Simulation summary

In the lab, unstrained Cu3AsS4 (Pmn21) shows a volume of 18.46 Å³/atom (diffraction). DFT-PBEsol gives Cu$_3$AsS$_4$ in Pmn2$_1$, orthorhombic (+0.5% biaxial strain in the (100) plane) a V/N of 18 Å^3/atom. rev-vdW-DF2 predicts that Ga$_2$STe$_2$ in R$\bar{3}$m, rhombohedral has a V/N of 25 Å^3/atom. DFT-HSE06 predicts that TlHgF$_3$ in Pnma, orthorhombic has a V/N of 18 Å^3/atom. DFT-r2SCAN gives CuSbAs$_2$ in I$\bar{4}$2d, tetragonal a V/N of 24 Å^3/atom. HSE06+D3(BJ) gives ordered Ta$_{0.5}$Nb$_{1.5}$Se in P4mm, tetragonal (-1.5% biaxial strain in the (001) plane) a V/N of 17 Å^3/atom. DFT-r2SCAN predicts that HfPt$_8$Cu$_2$ in C2/m, monoclinic has a V/N of 15 Å^3/atom. DFT-PBEsol predicts that ScRhSi in Pnma, orthorhombic has a V/N of 16 Å^3/atom. DFT-r2SCAN gives Ga4Al3P2As5 in Imm2 (at 3 GPa) a V/N of 21 Å^3/atom. DFT-r2SCAN gives Ti$_2$Ta$_3$Al$_3$ in Pmmm, orthorhombic a V/N of 17 Å^3/atom. Measurements on Y9C4OI8 (Pmmn) find a volume of 27.47 Å³/atom (diffraction). r2SCAN+rVV10 predicts that Y$_9$C$_4$OI$_8$ in Pmmn, orthorhombic has a V/N of 27 Å^3/atom. WC gives LiZrCu$_4$ in F$\bar{4}$3m, cubic a V/N of 14 Å^3/atom. r2SCAN+U predicts that BaLa4Cr4TiO15 in Cmmm has a V/N of 12 Å^3/atom. DFT (LDA) gives TaMo2Se2Te4 in P3m1 a V/N of 24 Å^3/atom. DFT-r2SCAN predicts that TiV$_{12}$Al$_3$ in Pmmm, orthorhombic has a V/N of 14 Å^3/atom. DFT-r2SCAN predicts that Ti$_{10}$Nb$_4$Ga in C2/m, monoclinic has a V/N of 17 Å^3/atom. r2SCAN+rVV10 gives Ca$_2$Ni in Pnma, orthorhombic a V/N of 29 Å^3/atom. DFT-HSE06 gives ordered Ba$_{0.5}$Sr$_{0.5}$Cl$_2$ in P4/mmm, tetragonal a V/N of 31 Å^3/atom. DFT-HSE06 predicts that Cu$_3$IrAl$_8$ in Pm$\bar{3}$m, cubic has a V/N of 16 Å^3/atom. DFT-r2SCAN gives elpasolite Rb$_2$NaGaF$_6$ a V/N of 15 Å^3/atom. r2SCAN-L predicts that cubic BSb has a V/N of 18 Å^3/atom. DFT-r2SCAN predicts that Mn$_4$Pd$_7$Pt in P$\bar{1}$, triclinic has a V/N of 15 Å^3/atom. r2SCAN+rVV10 gives cubic RuO$_4$ (no spin) a V/N of 14 Å^3/atom. DFT-r2SCAN gives Mn$_2$Pd$_3$Pt in Cmmm, orthorhombic a V/N of 15 Å^3/atom. DFT-r2SCAN gives NiGeTeO6 in P42nm a V/N of 10 Å^3/atom.